crystal, symmetry, case, measured, method, remark, result
Ag1 As2 La2 Mn1 O2, P-4m2, -, -, DFT (r2SCAN), -, heat capacity at constant volume (50 K) 61.6 J/(mol K); heat capacity at constant volume (100 K) 120.0 J/(mol K); heat capacity at constant volume (200 K) 167.2 J/(mol K); heat capacity at constant volume (298 K) 183.2 J/(mol K); heat capacity at constant volume (600 K) 195.2 J/(mol K); heat capacity at constant volume (1000 K) 197.6 J/(mol K)
Al2 Pt1 Ti1, P4/mmm, -, -, PET-OMAD-S (machine-learned potential), -, lowest zone-centre optic mode frequency (negative when imaginary) 111.3 cm^-1; αV/3 (300 K) 13.59 ×10⁻⁶ K⁻¹; Grüneisen parameter at room temperature 2.341; isobaric heat capacity Cp at room temperature 92.64 J/(mol K); entropy at 298.15 K 115.88 J/(mol K)
Cu10Sn3 with Zn substituted for 8 of the 20 Cu atoms, -, -, -, DFT (r2SCAN), it fails the test of stability, ΔV/V on formation from the elements -3.52 %; formation energy (E_form) 0.0481 eV/atom; energy with respect to the most stable combination of other phases 0.13 eV/atom
Ni1 Pt1, P-6m2, -, "Ni1 Pt1 (P4/mmm): formation enthalpy -19 kJ/mol (298 K, calorimetry); Pt0.5Ni0.5 (alloy, disordered fcc, Fm-3m): Sommerfeld coefficient 12.81 mJ/(mol K²) (polycrystal, disordered, low-temperature specific heat)", DFT (r2SCAN), -, energy above the convex hull 103 meV per atom; cohesive energy 5.20 eV per atom; N(EF) 1.10 per eV per atom; band value of the electronic specific heat coefficient 5.20 mJ/(mol K²); D_calc 15.81 g cm⁻³; formation energy E_f calculated with spin–orbit coupling (SOC) -0.024 eV per atom
Al1 Ba2 O5 Y1, P21/c, -, -, DFT (r2SCAN), -, vibrational entropy S_vib at T = 50 K 22.5 J/(mol K); vibrational entropy S_vib at T = 100 K 70.2 J/(mol K); vibrational entropy S_vib at T = 200 K 157.5 J/(mol K); vibrational entropy S_vib at T = 298 K 224.1 J/(mol K); vibrational entropy S_vib at T = 600 K 363.6 J/(mol K); vibrational entropy S_vib at T = 1000 K 473.4 J/(mol K)
cobalt carbodiimide (CoCN2), P63/mmc, under biaxial strain of -2% in the (0001) plane, -, PBEsol+DMFT, -, electronic specific heat coefficient 4.940 mJ/(mol K²)
IrNi5, P-62m, -1.5% biaxial strain in the (0001) plane, -, PBEsol+DMFT, -, electronic specific heat coefficient 54.270 mJ/(mol K²)
Ca1 Ga1 La1 O4, Pnma, -, -, DFT (r2SCAN), -, heat capacity at constant volume (50 K) 22.4 J/(mol K); heat capacity at constant volume (100 K) 62.3 J/(mol K); heat capacity at constant volume (200 K) 115.5 J/(mol K); heat capacity at constant volume (298 K) 140.7 J/(mol K); heat capacity at constant volume (600 K) 164.5 J/(mol K); heat capacity at constant volume (1000 K) 170.8 J/(mol K)
non-crystalline GeTeSe (atomic ratio Ge:Te:Se = 32:60:8), -, -, -, r²SCAN+rVV10, a learned potential made the glass, phonon entropy at room temperature 5.57 k_B per atom; zero-point energy (ZPE) 21.1 meV per atom
Ba1 Cu3 O4, Cmmm, -, -, DFT (r2SCAN), -, mass density at room temperature 5.37 g cm⁻³; static bulk modulus B0 64 GPa; bulk modulus K at T = 0 K 62 GPa; bulk modulus K at room temperature 61 GPa; isobaric heat capacity at room temperature 168.0 J/(mol K); heat capacity per unit mass at room temperature 0.429 J/g·K
Pr1 Tl1, Pm-3m, -, -, DFT (r2SCAN), 4f levels left out, energy above the convex hull 0.0 meV per atom; N(EF) 0.61 per eV per atom; band value of the electronic specific heat coefficient 2.88 mJ/(mol K²); D_calc 9.54 g cm⁻³; formation energy E_f calculated with spin–orbit coupling (SOC) -0.550 eV per atom
Ga2 Te1 Y5, I4/mcm, -, -, DFT (r2SCAN), -, energy above the convex hull 41 meV per atom; cohesive energy 4.35 eV per atom; N(EF) 0.70 per eV per atom; band value of the electronic specific heat coefficient 13.12 mJ/(mol K²); D_calc 5.56 g cm⁻³; formation energy E_f calculated with spin–orbit coupling (SOC) -0.776 eV per atom
Cd1 Sb4 Sn2 Zn1, I-4, -, -, r²SCAN+rVV10, -, heat capacity at constant volume (50 K) 89.6 J/(mol K); heat capacity at constant volume (100 K) 151.2 J/(mol K); heat capacity at constant volume (200 K) 184.8 J/(mol K); heat capacity at constant volume (298 K) 192.8 J/(mol K); heat capacity at constant volume (600 K) 197.6 J/(mol K); heat capacity at constant volume (1000 K) 199.2 J/(mol K)
Fe3Rh4In, Im-3m, -, -, "r²SCAN, harmonic", -, "band-edge frequency ratio f_upper/f_lower of the first phononic bandgap calculated with r2SCAN (1 if no gap exists) 1; E_ZPE (r2SCAN) 31.8 meV per atom; vib. entropy (298 K, r2SCAN) 256.8 J/(mol K)"
ordered Hf0.5Ti0.5O2, P21212, -, -, DFT (r2SCAN), -, vibrational entropy S_vib at T = 50 K 3.3 J/(mol K); vibrational entropy S_vib at T = 100 K 12.3 J/(mol K); vibrational entropy S_vib at T = 200 K 34.5 J/(mol K); vibrational entropy S_vib at T = 298 K 54.6 J/(mol K); vibrational entropy S_vib at T = 600 K 99.3 J/(mol K); vibrational entropy S_vib at T = 1000 K 135.6 J/(mol K)
Na2 P2 S6, P21/m, -, -, DFT (r2SCAN), -, vibrational entropy S_vib at T = 50 K 45 J/(mol K); vibrational entropy S_vib at T = 100 K 114 J/(mol K); vibrational entropy S_vib at T = 200 K 225 J/(mol K); vibrational entropy S_vib at T = 298 K 306 J/(mol K); vibrational entropy S_vib at T = 600 K 466 J/(mol K); vibrational entropy S_vib at T = 1000 K 590 J/(mol K)